What is the first ionisation energy of Br? It is 11.81 eV. For Kr, the first ionisation energy is 14.00 eV. Rb has a first ionisation energy of 4.18 eV. The first ionisation energy of the Sr atom is 5.69 eV.